First-principles data

When NaCd4P3 (R-3m) is calculated with DFT (r2SCAN), the static dielectric constant ε0 is 38. When CrMoO4 (Cmmm) is calculated with DFT (r2SCAN), the rigidity modulus is 124 GPa and the modulus of elasticity is 318 GPa. When glassy Al0.69Y0.31O0.913N0.391 is calculated with DFT (r2SCAN) (remark: a learned potential made the glass), the ε(0) is 12.2. When Ta9W (Cmmm) is calculated with r2SCAN+rVV10, the Wulff-shape surface energy Σγ_hkl A_hkl/ΣA_hkl is 3.16 J/m^2, the relative area of the most exposed facet family in the Wulff construction is 28 %, the flatness of the Wulff construction is 1, the elongation of the crystal's equilibrium form is 1.01, the equilibrium crystal shape (ECS) sphericity Ψ is 0.97 and the energy of formation of a 5 nm nanocrystal is 0.454 eV per atom. When antisite indium on the phosphorus sublattice (In_P) in Sr3In2P4 (Pnnm) (on the 4g position, fractional coordinates 0.25, 0.83, 0) is calculated with DD-RSH-CAM, the (3+/4+) charge transition level above the VBM is 0.11 eV, the (3+/4+) charge transition level below the CBM is 1.33 eV, the (0/+) charge transition level above the VBM is 0.49 eV, the (0/+) charge transition level below the CBM is 0.94 eV, the (−/0) charge transition level above the VBM is 0.81 eV and the (−/0) charge transition level below the CBM is 0.62 eV. When Mg3Ag12Al (P4/mmm) is calculated with DFT (r2SCAN), the real part of the dielectric constant at a wavelength of 633 nm is -15 and the ε″(633 nm) is 1.8. We ran r2SCAN+rVV10 on a Zn(0001) coating on Ti-terminated Ti2AlC(0001) and found that its separation work is 3.57 J/m^2, its angle of contact is 0 ° and its film–substrate separation is 2.26 Å. When MnPtGe (Pnma) is calculated with DFT (r2SCAN), the net magnetic moment μ is 0.0 μB/atom. As measured, MnPtGe (P-62c) has a saturation moment per atom of 1.1 μB (powder, 1.8 K, SQUID magnetometry).